First-principles data

| compound | symmetry | case | functional | remark | result | experiment |
|---|---|---|---|---|---|---|
| monoclinic TiSn₃S₄Te₄ | C2 | (100) plane strained biaxially by +1.5% | HSE06 | - | DOS within ~0.4 eV of EF 0.236 states/eV per atom | - |
| orthorhombic Mg₃Mn₂O₈ | Cmce | - | r2SCAN+U | - | electron band mass 3.50 m₀ | - |
| C15H16BrNO5 | P-1 | - | r2SCAN+rVV10 | - | Br quadrupolar coupling constant CQ (absolute value) 539 MHz; highest Br NQR frequency 270 MHz | - |
| monoclinic trititanium pentoxide | C2/m | calculated at 600 K | r2SCAN+U | - | lattice thermal conductivity (κl) along [100] 3.6 W/(m K); κph ∥ b 6.6 W/(m K); κL along c 3.4 W/(m K) | - |
| orthorhombic ScGeSeF₅ | Imma | - | r2SCAN+rVV10 | - | cell volume per atom 19.9 Å^3/atom | - |
| Bi8Cu7RuO8Se8 | P-4m2 | - | r2SCAN | the magnetic order is undecided | largest local moment 1.87 Bohr magnetons; Js 0.06 T | - |
| scheelite-type barium molybdate (001) surface | - | terminated by 2 O over BaMo, from the bulk band edges | HSE06 | - | VBM depth below vacuum 8.04 eV | - |
| InAlP2 | P-4m2 | Al on In's site, in the growth that favours it most | r2SCAN with HSE06 band edges | - | formation energy ΔEf with the Fermi level at the center of the bandgap 0.00 eV | - |
| tetragonal La₅ScAg₄ | P4/mmm | - | r2SCAN | - | CIE L* 78; a* (CIELAB colour) -4; CIELAB yellow-blue coordinate b* 4; C* 6 | - |
| trigonal SrAg₂S₂ | P3̄m1 | - | AM05 | - | cell volume per atom 21.5 Å^3/atom | - |
| orthorhombic distrontium germanide | Pnma | electron carriers | r2SCAN+SOC | The undoped crystal's own electrons and holes change the coefficient by 10 μV/K or more up to 10¹⁹ per cm³ at 900 K, and the second set's often at heavier doping and lower temperature too. Those values hang on the gap, and on giving electrons and holes the same relaxation time. r2SCAN usually makes a gap too narrow | maximum power factor divided by relaxation time at room temperature with a Seebeck coefficient magnitude of at least 100 μV/K 2.8 ×10¹⁰ W/(m K² s) | - |
| sarcopside-type ferrous phosphate | - | - | Boltzmann equation in r2SCAN+U | without scattering by spins | κL,max/κL,min at room temperature from the r²SCAN+U phonon BTE 1.49; lowest directional κL at room temperature (r2SCAN+U, phonon BTE) 3.44 W/(m K); average lattice thermal conductivity at room temperature (r2SCAN+U) 4.53 W/(m K) | - |
| melt-quenched amorphous Si-Al-Sc-O-N (cation ratio Si:Al:Sc = 69:24:7, N/(N+O) = 0.33) | - | - | HSE06 | a learned potential made the glass | calculated bandgap with tail states 4.290 eV | - |
| Ag2SeO3 | P21/c | O vacancy, site 4e at 0.31 0.22 0.81 | r2SCAN with HSE06 band edges | further charges may be stable; From another starting structure this defect rearranged the whole cell, so a lower form exists, its energies are upper limits, and its levels may be wrong | zero-phonon line (ZPL) for electron capture at q = +1 1.88 eV; lattice relaxation energy for electron capture by the +1 charge state 0.61 eV; average phonon energy for electron capture in charge state +1 52 meV; classical electron capture barrier ΔEb (initial charge +1) 0.66 eV; peak emission energy Eem for electron capture at charge +1 (if radiative) 1.27 eV; PL FWHM (300 K, electron capture, initial charge +1) 0.48 eV | - |
| cubic Pd₃InC | Pm3̄m | - | SevenNet-l3i5 (machine-learned potential) | - | cell volume per atom 15.0 Å^3/atom | - |
| hexagonal molybdenum trioxide | P6₃/m | - | r2SCAN | - | wavenumber ν̃ of the most intense IR line 526 cm^-1; IIR of the strongest band 1698 km/mol; summed IR intensity ΣI_IR 3878 km/mol; wavenumber of the highest-lying longitudinal polar phonon 1053 cm^-1 | - |
| LaPdPt2 | R-3m | - | r2SCAN | - | free-carrier plasma frequency 2.91 eV; r.m.s. Fermi speed 3.01 ×10⁵ m/s; ρ0 × λ 20.2 ×10⁻¹⁶ Ω m²; lowest plasma frequency ωp 2.21 eV; maximum Drude plasma frequency 3.21 eV; ρλ along the most favorable axis 17.6 ×10⁻¹⁶ Ω m² | - |
| tetragonal Ba₂CuWO₆ | I4/mmm | - | r2SCAN | without LO-TO splitting | maximum zone-center phonon frequency (no LO-TO splitting) 819 cm^-1 | Ba2CuWO6 (I4/m): highest zone-centre phonon 836.5 cm⁻¹ (polycrystal, 295 K, Raman) |
| a-Fe–Nb–Si (68 at.% Fe, 16 at.% Nb and 16 at.% Si) | - | - | r2SCAN | a learned potential made the glass; some cells are partly ordered | harmonic specific heat at 100 K 0.225 J/g·K; harmonic specific heat at 150 K 0.309 J/g·K; harmonic specific heat at 200 K 0.354 J/g·K; harmonic specific heat at 250 K 0.380 J/g·K; harmonic specific heat at room temperature 0.395 J/g·K; harmonic specific heat at 400 K 0.412 J/g·K | - |
| orthorhombic CaB₂Se₆ | Cmce | - | r2SCAN+rVV10 | - | formation energy relative to the convex hull 55 meV/atom; crystal binding energy relative to isolated atoms 4.03 eV/atom; mass density 4.22 g/cm3 | - |
| tetragonal Li₄OI₂ | I4/mmm | - | r2SCAN0 | - | calculated smallest valence-to-conduction band gap at the same k-point 6.984 eV | - |
| Y2Co(SO4)2(TeO3)2 | P-1 | at 300 K | r2SCAN+U | - | phonon thermal conductivity in the c direction inside one 100 nm grain 1.1 W/(m K) | - |
| orthorhombic Cu₃TaS₂Te₂ | Cmm2 | at a pressure of 4 GPa | r2SCAN | - | calculated smallest valence-to-conduction band gap at the same k-point 1.649 eV | - |
| monoclinic BaAg₂RuF₈ | P2/m | - | HSE06 | - | calculated min. direct gap 2.45 eV | - |